Formula & Symmetry & Case & Method & Remark & Result & expt. \\
\hline
ordered ZnTe0.5Se0.5 & Cm & Te_i, in the growth limit that most favours this defect & r2SCAN+rVV10 with HSE06 band edges & - & ΔE_f(q = +2) with the Fermi energy at the VBM 2.22 eV; ΔE_f(q = +1) with the Fermi energy at the VBM 2.58 eV & - \\
CuPt-ordered In0.5Ga0.5P & R3m & P_In & r2SCAN with HSE06 band edges & further charges may be stable & E_ZPL (electron capture, initial charge +2) 0.87 eV; reorganization energy for electron capture by the q = +2 defect 0.57 eV; average phonon energy for electron capture in charge state +2 25 meV; S (Huang–Rhys, lower bound) for e⁻ capture at q = +2 23.2; classical energy barrier to non-radiative electron capture by the defect in charge state +2 0.04 eV & - \\
BiAsN & C2/m & - & r2SCAN+rVV10 & - & distance to the convex hull 137 meV/atom; cohesive energy 3.38 eV per atom; D_calc 5.86 g cm⁻³; DFT+SOC formation energy 0.133 eV per atom & - \\
MgxCu1−xWO4 (x = 0.875) & P2/c & substitutionally disordered alloy & r2SCAN & - & ⟨d_NN(Mg–O)⟩ 2.10 Å; ⟨d_NN(Cu–O)⟩ 2.08 Å & - \\
NaHg6Tl & P4/mmm & - & r2SCAN & - & real permittivity ε′ at 633 nm 0.48; imaginary part of the dielectric function at 633 nm 13 & - \\
WAs2 & C2/m & +2.4% biaxial strain in the (100) plane & LDA & - & average DOS within approximately ±0.2 eV of the Fermi level 0.359 states/eV per atom; energy relative to the unstrained structure 16.37 meV/atom; direction-averaged in-plane stress σ_ip (positive for tension) 6.628 GPa & - \\
Sr2Rh3CuZn4 & P-4m2 & - & r2SCAN & - & CIE L* 80; a* (CIELAB colour) 0.00; CIELAB b* (+ yellow, − blue) 5; C* (CIELAB color) 5 & - \\
Ag2Sb2Se5S & Cm & - & r2SCAN+D3(BJ) & doubtful: it includes the strain energy of another functional's geometry & mixing energy relative to AgSbSe3 and AgSbS3 in the C2/m structure 4.065 meV/atom & - \\
CaF2 & P42/mnm & - & PET-OMat-S (machine-learned potential) & - & average volume per atom 16.5 A^3/atom & CaF2 (Fm-3m): volume = 13.59 Å³/atom (diffraction) \\
a-Sb15Te10Se75 (at.%) & - & - & r2SCAN+rVV10 & a learned potential made the glass & harmonic phonon specific heat at 100 K 0.211 J/(g K); harmonic phonon specific heat at 150 K 0.241 J/(g K); harmonic phonon specific heat at 200 K 0.255 J/(g K); harmonic phonon specific heat at 250 K 0.262 J/(g K); harmonic phonon specific heat at 300 K 0.266 J/(g K); harmonic phonon specific heat at 400 K 0.270 J/(g K) & - \\
Cu2MgSnTe4 & I-42m & conduction electrons & r2SCAN with spin–orbit coupling & The undoped crystal's own electrons and holes change the coefficient by 10 μV/K or more up to 10¹⁹ per cm³ at 600 K and up to 10²⁰ at 900 K, and the second set's often at heavier doping and lower temperature too. Those values hang on the gap, and on giving electrons and holes the same relaxation time. r2SCAN usually makes a gap too narrow. HSE06 gives these bands a gap of 0.75 eV & Seebeck coefficient (1e+18 cm⁻³ doping, 900 K) -38 μV K⁻¹; Seebeck coefficient (1e+19 cm⁻³ doping, 900 K) -115 μV K⁻¹; Seebeck coefficient (1e+20 cm⁻³ doping, 900 K) -196 μV K⁻¹; Seebeck coefficient (1e+21 cm⁻³ doping, 900 K) -89 μV K⁻¹ & - \\
Ag2HgSiSeTe3 & Cm & - & PET-OMat-S (machine-learned potential) & - & formation energy -0.15 eV per atom & - \\
La4ZnN2 & Cmcm & - & r2SCAN & - & 2p-projected electron count per N site in the occupied bands 3.9; centre of gravity of the occupied N 2p states with respect to the Fermi energy -2.75 eV & - \\
K3Ca2NpO6 & C2/m & - & r2SCAN & - & electron effective mass 12.00 m_0 & - \\
Bi2FeGaO6 & P1 & - & r2SCAN+U & - & d_NN(Ga–O) 1.83 Å; d_NN(Fe–O) 1.84 Å; d_NN(Bi–O) 2.18 Å & - \\
Sr2Zn2O2TeSe & P3m1 & - & r2SCAN & - & rms vibrational amplitude of tellurium in the c direction at 298 K 0.100 Å; rms displacement of Te perpendicular to c at 298 K 0.098 Å; rms vibrational amplitude of selenium in the c direction at 298 K 0.098 Å; rms displacement of Se perpendicular to c at 298 K 0.094 Å & - \\